Calculated properties

crystal & symmetry & case & method & theoretical band gap [eV] & measured \\
\hline
Ba4Zr3S10 & I4/mmm & - & r2SCAN+rVV10 & 0.73 & - \\
monoclinic Ce$_2$LaK$_3$S$_6$ & C2/m, #12 & - & DFT-HSE06 & 2.98 & - \\
monoclinic Be$_2$KP$_3$O$_{10}$ & C2/c, #15 & - & DFT-HSE06 & 7.63 & - \\
orthorhombic TaBaNO$_2$ & Imma, #74 & - & revM06 & 3.11 & TaBaNO2 (perovskite, Pm-3m): optical gap = 1.9 eV (powder, 298 K, diffuse reflectance onset) \\
trigonal SnCeLiCl$_6$ & P-31c, #163 & - & DFT-HSE06 & 4.21 & - \\
CaMnO$_{7}$P$_{2}$ & P-1, No. 2 & - & DFT-HSE06 & 5.80 & - \\
rhombohedral ZnPS$_3$ & R-3, #148 & - & HSE06+D3 & 3.33 & ZnPS3 (C2/m): band gap = 3.4 eV \\
PdAgZn6 & P-6m2 & - & DFT-r2SCAN & 0.00 & - \\
triclinic ThP$_2$O$_7$ & P-1, #2 & - & DFT-HSE06 & 7.37 & - \\
monoclinic Cs$_2$Po$_5$ & C2/m, #12 & - & HSEsol & 0.00 & - \\
tetragonal Ti$_5$Te$_4$ & I4/m, #87 & - & DFT-r2SCAN & 0.00 & - \\
orthorhombic ordered Mg$_{0.75}$Zn$_{0.25}$O & Pmm2, #25 & at p = 16 GPa & LC-ωPBE & 9.11 & - \\